formula & symmetry & case & measured & theory & remark & result \\
\hline
silver tetrathiophosphate (Ag$_{3}$PS$_{4}$) & Pmn2$_{1}$ & calcium-for-silver substitution (CaAg) (site 2 of 2), 1 in every 12 substituted & undoped Ag3PS4 (Pmn21): band gap = 2.43 eV (powder, diffuse reflectance) & HSE06 & - & theoretical maximum gap around the Fermi energy 1.986 eV; theoretical energy gap between occupied and unoccupied states 0.000 eV \\
WCs$_{2}$F$_{6}$ & P$\bar{3}$m1 & - & - & r2SCAN+U & - & site-projected magnetic moment of W 0.95 Bohr magnetons; site-projected magnetic moment of F 0.03 Bohr magnetons \\
In$_{3}$Nb$_{2}$Ti$_{3}$ & Immm & - & - & r2SCAN & - & magnetic moment 0.0 μB/atom \\
LiBa$_{4}$CuO$_{10}$C$_{2}$ & I$\bar{4}$2m & - & - & r2SCAN + spin-orbit coupling & The undoped crystal's own electrons and holes change the coefficient by 10 μV/K or more up to 10¹⁸ per cm³ at 900 K, and the second set's often at heavier doping and lower temperature too. Those values hang on the gap, and on giving electrons and holes the same relaxation time. r2SCAN usually makes a gap too narrow. HSE06 gives these bands a gap of 2.69 eV & relaxation-time-normalized electrical conductivity of the undoped crystal at 900 K 0.0014 ×10¹⁸ per Ω m s \\
B33 TiNi & - & biaxially strained by -1.5% in the (001) plane & - & MACE-MPA-0 (machine-learned potential) & without LO-TO splitting & highest Γ-point phonon frequency 221 cm^-1 \\
NpFeY$_{2}$O$_{8}$ & Cmmm & - & - & r2SCAN+U shifted to the HSE06 gap & - & theoretical blueshift of the absorption onset from the bandgap 0.14 eV; direct-transition absorption onset at α = 10 × 10⁴ cm⁻¹ 3.62 eV; direct contribution to the absorption coefficient at 589 nm 0.00 per μm; limiting efficiency of a 0.5-micrometre-thick solar cell based on the direct absorption spectrum 6.2 % \\
C$_{17}$H$_{15}$N$_{2}$O$_{2}$ & Cc & - & - & r2SCAN+rVV10 & - & N 2p electron count per atom (filled states) 2.7; occupied N 2p band center relative to the valence band maximum -6.91 eV \\
SnPtY & P$\bar{6}$2m & - & - & r2SCAN & - & reflection dip wavelength λ$_{dip}$ 470 nm; dip reflectance 41 % \\
Y$_{2}$Tl$_{3}$SbSe$_{6}$ & C2/m & - & - & r2SCAN+rVV10 & - & mean Bader atomic volume of thallium 30.4 Å³; mean Bader atomic volume of yttrium 15.4 Å³; mean Bader atomic volume of antimony 22.0 Å³; mean Bader atomic volume of selenium 33.0 Å³ \\
triclinic rubrene (C$_{42}$H$_{28}$) & - & - & optical gap = 2.38 eV (20 K, transmission EELS) & HSE06+D3 & - & theoretical minimum direct band gap 1.944 eV \\
Mo$_{3}$ThCdO$_{12}$ & P6$_{3}$/m & - & - & r2SCAN & - & electric field gradient (EFG) V$_{zz}$ at molybdenum nuclei -2.88 ×10²¹ V/m²; EFG asymmetry parameter η at the Mo site 0.11; magnitude of C$_{Q}$(Mo) 1.53 MHz; position of the highest-frequency peak in the molybdenum NQR spectrum 0.459 MHz \\
Ni$_{4}$Y$_{3}$Ge$_{2}$Si$_{2}$ & Immm & - & - & r2SCAN & - & abs. cross section per particle volume (small sphere in water, 400–700 nm) 13 μm²/μm³; abs. cross section per particle volume (small sphere in water, 700–1350 nm) 5.5 μm²/μm³ \\